Computed values

r2SCAN gives Sc2MnZnC (P4/mmm) an elastic constant (C11) of 249 GPa, an elastic constant (C12) of 25.2 GPa, an elastic constant (C13) of 41.6 GPa, an elastic constant (C33) of 236 GPa, an elastic constant (C44) of 79.5 GPa and an elastic constant (C66) of 59.1 GPa. WC gives TaTi<sub>2</sub>W<sub>3</sub> (Amm2) a density of states within about 0.2 eV of the Fermi level of 1.273 states/eV per atom. r²SCAN with HSE06 band edges gives a LaC<sub>2</sub> contact on 3C-SiC(100) (remark: this method failed its lab check) an electron barrier of 0.37 eV and a hole barrier of 1.85 eV. r2SCAN predicts that ordered ZnSe<sub>0.75</sub>S<sub>0.25</sub> (P-43m) has a band edge's slope at 300 K (valence edge at a fixed lattice) of 0.16 meV/K, a band edge's zero point shift (valence edge at a fixed lattice) of 39 meV and a band edge's shift at 300 K (valence edge at a fixed lattice) of 71 meV. PET-OMAD-S (machine-learned potential) gives In4PN2Sb (P-4m2) a lowest optical phonon at the zone centre (negative if imaginary) of 36.60 cm⁻¹. HSE06 predicts that Cu2V3W(PO4)6 (P1) has a calculated band gap of 0.0 eV. r²SCAN with HSE06 band edges gives v<sub>P</sub> in beta-RuP<sub>4</sub> (P-1) (crystallographic site 2i, (x, y, z) = (0.27, 0.43, 0.45)) (remark: further charges may be stable) a transition level above valence band (0/-1) of 1.12 eV, a transition level below conduction band (0/-1) of 0.81 eV, a transition level above valence band (-1/-2) of 1.53 eV, a transition level below conduction band (-1/-2) of 0.40 eV, a transition level above valence band (-2/-3) of 1.77 eV and a transition level below conduction band (-2/-3) of 0.16 eV. PET-OMat-S (machine-learned potential) gives ZrPdSb (Pnma) a volume of 20 Å³/atom. Experimentally, ZrPdSb (Pnma) has a volume of 19.17 Å³/atom (diffraction).